Computed values

Sc2SbTe [P-6m2] by PET-MAD-S 1.6 (machine-learned potential) -> volume 25.9 Å³/atom
NdGaO3 (NGO) [Pnma] by r2SCAN+D4 -> longitudinal acoustic velocity (vL) 6.43 km s⁻¹, transverse elastic wave velocity 3.48 km s⁻¹, Debye temp. 511 K [experiment: Debye temperature 514.2 K (77 K, from elastic constants, ultrasonic elastic constants)]
Ti2MnIr2AuAl2 [P-4m2] by r2SCAN meta-GGA -> electric field gradient Vzz at Ti -0.51 ×10²¹ V/m², Ti quadrupolar asymmetry parameter ηQ 0.22, Ti quadrupolar coupling magnitude 3.06 MHz, highest zero-field quadrupole resonance frequency of the Ti nuclei 0.651 MHz, electric field gradient Vzz at Al -0.64 ×10²¹ V/m²
La2Ag2O2SeS [P4mm], positive charge carriers (holes) by HSE06 with spin–orbit coupling -> maximum power factor per unit relaxation time (PF/τ) for Seebeck magnitudes ≥ 100 μV/K at room temperature 5.8 ×10¹⁰ W/(m K² s)